First-principles data

compound  symmetry  case  measured  functional  remark  computed electronic band gap [eV]
AgMnTe₂  P1, #1  -  -  DFT-HSE06  -  0.00
K₂Zn₂CrSe₄  C2/m, #12  -  -  DFT-HSE06  -  3.04
La₃LuO₆  P3m1, #156  +1.2% [0001] uniaxial strain  -  DSH+SOC  -  6.48
K₂V₈O₂₁  C2/m, #12  -  -  DFT-HSE06  -  2.38
Ta₂VC₃  P3̄m1, #164  -  -  DFT-r2SCAN  -  0.00
BiCuOSe  P4/nmm  on the r2SCAN structure  band gap = 0.8 eV (ZrCuSiAs type)  HISS  -  1.47
LaAuO₃(100) slab  P2₁/m, #11  thickness t = 15.3 Å  -  r²SCAN+rVV10  -  2.01
Rb₃NaAuICl₂  Pm, #6  -  -  vdW-DF-cx  -  3.11
V₂CrGa  Ama2, #40  -  -  DFT-HSE06  -  0.00
BaO  R3̄, #148  -  BaO (Fm-3m): band gap = 4.2 eV (single crystal)  DFT-r2SCAN  -  1.73
YIn₃C₃  P6₃/mmc, #194  -  -  DFT-HSE06  -  1.10
antifluorite Mg₂Ge  Fm3̄m, #225  +1% [001] uniaxial strain  unstrained Mg2Ge (Fm-3m): band gap = 0.74 eV (extrapolated to 0 K)  MN12-SX  -  0.68
RaB₁₂H₁₂  P31c, #159  -  -  DFT-r2SCAN  -  6.10
TiNiCoAl  F-43m  at 8 GPa  -  DFT-HSE06  -  0.00
GeH₂I₂  C2/m, #12  -  -  DFT-HSE06  -  2.77
Zr2SbP  P63/mmc  (11-20) surface, 9.5 Å film  -  DFT-HSE06  -  0.00
Ti₂PtNiSi₂  R3m, #160  -  -  DFT-HSE06  -  1.32
CsKBiO₃  C2/c, #15  -  -  DFT-r2SCAN  -  0.00
RbPrTe4  P4/nbm  -  -  DFT-HSE06  4f levels left out  0.81
V₅B₆  Cmmm, #65  -  -  SOGGA  -  0.00
AlBN2  R3m  at 6 GPa  -  DFT-HSE06  -  4.56
Sc₅Co₄Ni  P4/mmm, #123  +0.8% [100] uniaxial strain  -  HISS  -  0.00
perovskite EuFeO₃  -  -  EuFeO3 (Pnma): band gap = 2.31 eV (nanostructure, diffuse reflectance)  DFT-HSE06  -  2.35
C₃H₅BrCuN₃S  P2₁/c, #14  -  -  DFT-HSE06  -  3.64
Hf3TiS8  -  sheet  -  HISS  -  2.01
Mg₄Zn₃In  P4/mmm, #123  -  -  DFT-r2SCAN  -  0.00
PtCu₅  C2/m, #12  -  -  DFT-r2SCAN  -  0.00
Mg₂MnPd₄Sb  R3̄m, #166  -  -  DFT-r2SCAN  -  0.00
RbNa₂Cu₃As₂  R3̄m, #166  -  -  DFT-HSE06  -  1.21
BaSr3O4  Cmmm  -  -  DFT-PBEsol  -  2.60
AgBiTe₂  R3̄m, #166  -  AgBiTe2 (rocksalt (B1), Fm-3m): band gap = 0.3 eV  DFT (LDA)  -  0.00
MgBe₂S₃  Cmc2₁, #36  -  -  DFT-HSE06  -  5.06